First-principles data

TiAuAl [I4mm]; r²SCAN; volume: 16.2 Å³ per atom
TaS [P-6m2]; r²SCAN; volume: 15.3 Å³ per atom
LaRuGa₂ [Pnma]; r²SCAN; volume: 19.9 Å³ per atom
LaSc₃Al₄ [Pmma]; r²SCAN; volume: 21.4 Å³ per atom
TiTa₃B₄ [Pmm2]; r²SCAN; volume: 11.0 Å³ per atom
MgMoN₂ [P6̄m2]; r²SCAN; volume: 9.8 Å³ per atom; vs measured: MgMoN2 (P63/mmc): volume 9.68 Å³/atom (298 K, diffraction)
In5GaP4Sb2 [Pmm2]; GGA-PBEsol; volume: 27.3 Å³ per atom
Nb₃S₂ [I4/mmm]; r2SCAN+rVV10; volume: 17.2 Å³ per atom